Computed values

r2SCAN+rVV10 predicts that SnCsIBr₂ perovskite (P4/mmm) has a principal component of the electric field gradient at the iodine site of 34.7 ×10²¹ V/m², an asymmetry parameter of the electric field gradient at I of 0.00, an abs(C_Q) for I of 576 MHz, a maximum iodine nuclear quadrupole resonance (NQR) frequency of 173 MHz, a principal component of the electric field gradient at the bromine site of 24.2 ×10²¹ V/m² and an asymmetry parameter of the electric field gradient at Br of 0.04.
r2SCAN meta-GGA gives FeLiCs₂Cl₆ (Fm3̄m) (remark: not the ground state) an enthalpy of formation of -1.8 eV per atom.
r2SCAN meta-GGA predicts that AgZrB (Cmcm) has a principal component of the electric field gradient at the zirconium site of 3.06 ×10²¹ V/m², an asymmetry parameter of the electric field gradient at Zr of 0.62, an abs(C_Q) for Zr of 13.0 MHz, a maximum zirconium nuclear quadrupole resonance (NQR) frequency of 3.67 MHz, a principal component of the electric field gradient at the silver site of -0.65 ×10²¹ V/m² and an asymmetry parameter of the electric field gradient at Ag of 0.95.
HSE06 hybrid DFT predicts that La on Hf's site next to Y on Hf's site in HfO2 (Pca21) (remark: the host may rearrange around La_Hf–Y_Hf(+2)) has a spin magnetic moment in the +2 charge state of 2 μ_B.
GGA-PBEsol gives ZrHfLa₂O₇ (Cm) (under 5 GPa pressure) a static k value of 28.
r2SCAN+rVV10 predicts that ordered In₀.₂₅Ga₀.₇₅As (P4̄3m) has a conduction-band density-of-states effective mass of 0.045 mₑ, an effective density of states in the conduction band at 300 K of 2.4e+17 cm^-3, a spacing of the two lowest CBs of 1.02 eV, a valence-band hole effective mass of 0.41 mₑ, a DOS effective mass m*_DOS (holes) of 1.4 mₑ and a N_v at 300 K of 4.1e+19 cm^-3.
GGA-PBEsol gives SrTcO3 (Pnma) a largest atom-resolved magnetic moment of 1.14 μ_B, a net magnetization of 0.00 T and an E(lowest non-FM order) − E(FM) of -160 meV per magnetic atom. Measurements on it find an ordered moment of 1.9 μB (perovskite, powder, for Tc, earlier experiment).
TASK gives Y2Cu4Bi5 (I4/mmm) a density of states within about 0.4 eV of the Fermi energy of 0.296 states/eV per atom.
r2SCAN meta-GGA gives In₅CoYb (P4/mmm) a CIE 1976 lightness of 85, a CIE a* of -1, a b* (CIELAB color) of 2 and a CIELAB chroma C* of 2.
r2SCAN+rVV10 predicts that C₁₂H₁₁N₃O₃ (P1̄) has an average volume per atom of 10 A^3/atom.
OFR2 gives V₂WTaC₄ (P2/m) an average volume per atom of 10 A^3/atom.
GGA-PBEsol predicts that NaRbAu2 (P4/mmm) has a C33 of 54.28 GPa, a C44 of 14.20 GPa and a ν_H of 0.303.